Simulation summary

According to HSE12s, Ag2CuGeS4 (#82) has an atomic volume of 21.1 Å3/atom.
At the DFT (PBEsol) level, AuAlS2 (#15) (-0.75% biaxial strain in the (001) plane) shows an atomic volume of 18.4 Å3/atom.
At the DFT (r2SCAN) level, Ca4Al6CrO16 (I-4) shows an atomic volume of 14.8 Å3/atom.
At the DFT (r2SCAN) level, SrMgGaAl2 (#44) shows an atomic volume of 22.8 Å3/atom.
According to DFT (PBEsol), Cs2KZrOH5 (I4mm) (+0.5% uniaxial strain along [100]) has an atomic volume of 20.0 Å3/atom.
According to rVV10, Na2OsCl6 (#148) (-1.5% biaxial strain in the (0001) plane) has an atomic volume of 23.0 Å3/atom.
At the DFT (r2SCAN) level, CaY5 (#38) shows an atomic volume of 34.5 Å3/atom.
According to DFT (r2SCAN), TaMo7 (#123) has an atomic volume of 15.9 Å3/atom.
At the PET-OMat-S (machine-learned potential) level, In4AlPAs4 (R3m) (-1% uniaxial strain along [11-20]) shows an atomic volume of 27.6 Å3/atom.
According to r2SCAN+D3(BJ)-ATM, CsInBiH (#156) has an atomic volume of 33.0 Å3/atom.
At the hybrid DFT (HSE06) level, Zr2Zn (I4/mmm) shows an atomic volume of 20.6 Å3/atom.
At the r2SCAN+rVV10 level, barberiite (NH4BF4) shows an atomic volume of 8.4 Å3/atom. When it is measured, the volume is 9.38 Å³/atom (diffraction).
According to r2SCAN+rVV10, Hf2MoO7 (#2) has an atomic volume of 12.2 Å3/atom.
According to DFT (r2SCAN), HfPTe (#71) has an atomic volume of 22.7 Å3/atom.
According to DFT (PBEsol), Lu2InF7 (#65) has an atomic volume of 16.3 Å3/atom.
According to DFT (r2SCAN), SrMnPdGe2 (I-4m2) has an atomic volume of 19.8 Å3/atom.